First-principles data

rutile GeO2 [P42/mnm], +2.4% biaxial strain in the (001) plane
functional: DFT (PBEsol)
ε$_{s}$: 17
observed: unstrained GeO2 (P42/mnm): static permittivity = 14.5 (single crystal, in the basal plane, infrared reflectance)

SnS, doped with 10^19.42 cm⁻³ Na and 10^20.7 cm⁻³ Pb, grown at 200 °C with anion share 1
functional: VASP (PBEsol)
log₁₀ of the valence-band hole concentration in cm⁻³: 19.42
log10 concentration at the solubility limit (at./cm³): 19.81
supersaturation Δμ: -0.0678 eV

AlTaN$_{2}$ [No. 194]
functional: hybrid DFT (HSE06)
calculated E$_{g}$: 1.6 eV

α-Hf
functional: CHGNet 0.3.0 (machine-learned potential)
remark: without LO-TO splitting
highest phonon wavenumber at q = 0 (without LO–TO splitting): 93 cm-1

Na$_{2}$PbF$_{6}$ [No. 162]
functional: DFT (r2SCAN)
ΔH$_{f}$: -2.6 eV per atom

P$_{4}$O$_{7}$S [No. 31]
functional: r2SCAN+rVV10
mass density: 2.67 g/cm3
cohesive energy E$_{c}$: 4.82 eV per atom

HfMo$_{3}$N$_{4}$ [No. 187]
functional: PET-MAD-S 1.6 (machine-learned potential)
frequency of the lowest Γ-point optical mode (negative values denote imaginary frequencies): 96.22 cm-1

LiAgF4 [I4/mcm]
functional: r2SCAN, of the electrons alone
refractive index (RI): 1.767
optical anisotropy Δn: 0.156